Simulation summary

We ran PBEsol on AgAuCoPdSn4 (space group Cm, monoclinic) and found that its V/N is 20 A^3/atom.
We ran HISS on C2Ge2TaV3 (space group P3m1, trigonal) and found that its V/N is 12 A^3/atom.
When LuNb2Al4 (space group I4/mmm) (+2% biaxial strain in the (001) plane) is calculated with HSE06, the V/N is 19 A^3/atom.
We ran r2SCAN+rVV10 on C13H13NO3 (space group P-1) and found that its V/N is 9 A^3/atom.
When CrCuGa2Ir2Mn2 (space group P-4m2, tetragonal) is calculated with PBEsol (remark: doubtful), the V/N is 13 A^3/atom.
When rock-salt CdTe (space group Fm-3m) (+0.75% biaxial strain in the (110) plane) is calculated with AM05, the V/N is 28 A^3/atom. As measured, unstrained CdTe (F-43m) has a volume of 34.01 Å³/atom (diffraction).
When Cs2AgCaBr5 (space group Cmc21) is calculated with r2SCAN+rVV10, the V/N is 36 A^3/atom.
When Ta5Cr (space group C2/m) (-1% uniaxial strain along [001]) is calculated with PET-OMat-S (machine-learned potential), the V/N is 17 A^3/atom.
When Ge2MnRe (space group R3, rhombohedral) is calculated with r2SCAN, the V/N is 15 A^3/atom.
We ran PET-OMat-S (machine-learned potential) on CdBiSbTe (space group R3m) and found that its V/N is 41 A^3/atom.
We ran r2SCAN on Li6H5F (space group C2/m) and found that its V/N is 8 A^3/atom.
When RuV2O6 (space group P21/c) is calculated with r2SCAN+U, the V/N is 10 A^3/atom.